Within r²SCAN, V3S4 in P63/m is found to have an atomic volume of 18.4 Å3/atom. When it is measured, the volume is 16.99 Å³/atom (295 K, diffraction).